Simulation summary

## CaTa3Mo2N4 (P2_1/m)
DFT-PBE results
density: 11.21 g/cm³
energy above competing phases: 61 meV/atom
cohesive energy: 6.89 eV/atom
states at Fermi level: 0.33 per eV per atom

## U2B2C (I4/mmm)
DFT-r2SCAN results
theoretical band gap: 0.00 eV

## tin monophosphide (SnP) (P6_3/mmc)
optB86b-vdW results
density: 4.61 g/cm³
energy above competing phases: 126 meV/atom
states at Fermi level: 0.08 per eV per atom
observed: SnP (GeP type, tetragonal, I4mm): density = 5.68 g/cm³ (high-pressure phase quenched to ambient, powder X-ray diffraction)

## rhombohedral perovskite potassium niobium oxide, -1.5% biaxial strain in the (0001) plane
DFT-PBEsol results
volume: 12.6 Å³ per atom
observed: unstrained KNbO3 (P4mm): volume = 12.98 Å³/atom (diffraction)

## SrZn2 (P6/mmm)
DFT-r2SCAN results
width of the hyperbolic range of photon energy: 0.00 eV
chroma C*: 2
lightness L*: 85
redness a*: 1
yellowness b*: 2
least plasma energy over polarisations: 5.45 eV

## α-gallia(0001), 11.2 Å film
DFT-PBEsol results
surface ionization energy: 6.92 eV

## Pd4As2Se7 (P1)
DFT-r2SCAN results
bulk modulus: 25 GPa
shear modulus: 13 GPa
Young's modulus: 34 GPa

## RuRh (R-3m)
DFT-PBEsol results
remark: without LO-TO splitting
highest zone-center phonon: 216 cm⁻¹